r2SCAN+rVV10 run on C14H20O3S (space group C2) finished: energy above the convex hull = 171 meV atom⁻¹, cohesive energy = 4.58 eV/atom, mass density = 1.31 g/cc
r2SCAN+U run on Ba2CoF6 (space group Cmce) finished: Ba-site V_zz = 11.0 ×10²¹ V/m², η of the EFG at Ba = 0.09, magnitude of e²qQ/h at the Ba site = 62.8 MHz, maximum barium nuclear quadrupole resonance (NQR) frequency = 31.4 MHz, Co-site V_zz = 9.30 ×10²¹ V/m², η of the EFG at Co = 0.89
r²SCAN run on tetragonal ZnCu₂O₄ (space group I4₁/a, No. 88) finished: m_e* = 2.50 mₑ
r²SCAN run on orthorhombic GaBi₃O₆ (space group Cmc2₁, No. 36) finished: average volume per atom = 15.4 A^3/atom
r2SCAN+rVV10 run on Rb2CuTaSe4 (space group Fddd) finished: average volume per atom = 30.3 A^3/atom; vs lab value: volume 31.01 Å³/atom (diffraction)
r²SCAN run on hexagonal Rh₂Mg₄GeSi (space group P6̄m2, No. 187) finished: L* (CIELAB colour) = 80, CIE 1976 a* coordinate = -4, b* coordinate in CIELAB colour space = 4, C* = 5
PBEsol run on orthorhombic Au₁₄MnGe (space group Amm2, No. 38), v_{Au}× center (site 5 of 7), 32-atom cell finished: density of states within about 0.4 eV of the Fermi energy = 0.378 states/eV per atom, spin polarization around the Fermi energy = -11.49 %, largest local spin magnetic moment μ_spin = 4.082 Bohr magnetons
HSE06 run on rhombohedral PtTi₄ (space group R3̄m, No. 166), on the lattice of V4Pt finished: density of states within about 0.2 eV of the Fermi energy = 0.779 states/eV per atom
r2SCAN+rVV10 run on R-3m ScAlCO(01-12) on Cmcm InI(010) finished: work of interfacial separation = 0.629 J m-2, shortest interfacial contact distance = 2.36 angstrom, interfacial dipole shift = -0.340 eV
r²SCAN run on orthorhombic SrNa₂Cl₄ (space group Cmcm, No. 63) finished: shear modulus = 14 GPa, Young modulus = 36 GPa
r²SCAN run on tetragonal RuBaKH₆ (space group I4̄m2, No. 119) (remark: the magnetic order is undecided) finished: maximum local moment m_max = 0.50 Bohr magnetons, magnetisation μ_0M = 0.09 T, FM stabilisation energy against the most favourable competing order = 0.0 meV per magnetic atom
HSE06 run on Mo(S₀.₁₁₄₅Se₀.₈₈₅₅)₂ (space group R3m, No. 160), random solid solution finished: theoretical electronic band gap = 1.42 eV
r2SCAN+DMFT at 600 K, paramagnetic run on cubic Ru₃Ba₂O₉ (space group I23, No. 197), double counting: following, bands: r2scan, kelvin: 600 finished: band gap of the paramagnetic state from DMFT = 0.0 eV, DMFT persistent local moment = 1.12 Bohr magnetons, instantaneous on-site magnetic moment m_inst (DMFT) = 1.94 Bohr magnetons
PBEsol run on Ba4In6O13 (space group Iba2), (100) surface finished: E_surf = 0.82 J m-2
r²SCAN run on cubic GaIrTiMg (space group F4̄3m, No. 216) finished: real relative permittivity (n² − k²) at 633 nm = -6.6, imaginary dielectric function ε_2(633 nm) = 22
r²SCAN run on (110) tetragonal ZnCa₂N₂ surface (space group I4/mmm, No. 139), ZnCa2N2 termination above ZnCa2N2, from the bulk band edges finished: surface electron affinity χ = 2.61 eV
r²SCAN run on tetragonal Zn₂MgCuSe₄ (space group I4̄2m, No. 121) finished: F_vib(50 K) = 28 meV atom⁻¹, F_vib(100 K) = 23 meV atom⁻¹, F_vib(200 K) = 2 meV atom⁻¹, F_vib(298 K) = -31 meV atom⁻¹, F_vib(600 K) = -174 meV atom⁻¹, F_vib(1000 K) = -423 meV atom⁻¹
r²SCAN run on low quartz (silica), v_{Si}–Hᵢ finished: complex binding energy ((v_{Si}–Hᵢ)• formed from v_{Si}× + Hᵢ•, positive means attraction) = 1.86 eV, complex binding energy ((v_{Si}–Hᵢ)× formed from v_{Si}′ + Hᵢ•, positive means attraction) = 3.69 eV
r2SCAN+rVV10 with HSE06 band edges run on P-3m1 ZrS2(0001) on P21/c Ba3P14(10-1) finished: valence-band edge of ZrS₂ above that of Ba₃P₁₄ = -0.45 eV, conduction-band edge of ZrS₂ above that of Ba₃P₁₄ = -1.21 eV
rVV10 run on monoclinic C₆H₇N₃O₃ (space group P2₁/c, No. 14), +0.8% biaxial strain in the (001) plane (remark: doubtful) finished: m_e* = 4.82 mₑ
r2SCAN+U run on triclinic CoCuF₆ (space group P1̄, No. 2) finished: energy above the convex hull = 1 meV atom⁻¹, mass density = 4.27 g/cc
r2SCAN+rVV10 run on (111) tetragonal HgNa₂Te₂ surface (space group I4̄2d, No. 122) (remark: perhaps lowered by a distortion) finished: E_surf = 0.34 J m-2
r2SCAN+rVV10 run on triclinic C₈H₁₂N₆O₃ (space group P1̄, No. 2) finished: hole mass m_h at 9 degrees from [011̄] = 6.4 mₑ, hole eff. mass (12° from a) = 18 mₑ
r²SCAN run on orthorhombic Sn₃Pd (space group Cmce, No. 64) finished: compression modulus = 73 GPa
HSE06 run on orthorhombic ordered Cd₀.₂₅Zn₀.₇₅O (space group Pmn2₁, No. 31), Al_{Zn} center, site 2a at 0 0.82 0.5 (remark: further charges may be stable) finished: (+/0) thermodynamic transition level above the valence band edge = 1.96 eV, (+/0) thermodynamic transition level below the conduction band edge = 0.02 eV
r²SCAN run on RaHfO3 (space group Pm-3m) finished: average volume per atom = 15.0 A^3/atom
r²SCAN run on Ca3Au7Sn2Ge2 (space group Imm2) finished: average QTAIM atomic volume of Ca = 13.8 Å^3, average QTAIM atomic volume of Au = 24.3 Å^3, average QTAIM atomic volume of Sn = 22.6 Å^3, average QTAIM atomic volume of Ge = 19.5 Å^3
r²SCAN run on tetragonal AgRhHf₄ (space group P4/mmm, No. 123) finished: intraband plasma frequency = 3.79 eV, root-mean-square Fermi velocity = 4.68 ×10⁵ m/s, ρλ = 16.5 ×10⁻¹⁶ Ω m², min. plasma freq. = 2.36 eV, largest intraband plasma frequency = 4.34 eV, resistivity–mean free path product along the best axis = 12.6 ×10⁻¹⁶ Ω m²
r²SCAN run on Ni2Cu3Ga (space group Cmcm) finished: reflectivity (450 nm) = 55 %, reflectivity (550 nm) = 59 %, reflectivity (633 nm) = 63 %, reflectivity (650 nm) = 63 %
r2SCAN+rVV10 shifted to the HSE06 gap run on C14H8N2 (space group P21/c) finished: refractive index n at 34° from [100] (λ = 589 nm) = 1.56, index of refraction at 589 nm for light polarized 29° from the c-axis = 2.06, b-axis refractive index at 589 nm = 2.55
r2SCANh run on trigonal Be₂MgN₂ (space group P3̄m1, No. 164) finished: theoretical lowest direct band-gap energy E_dir = 6.686 eV
r²SCAN run on monoclinic Zn₂RuSc₈ (space group C2/m, No. 12) finished: average volume per atom = 20.9 A^3/atom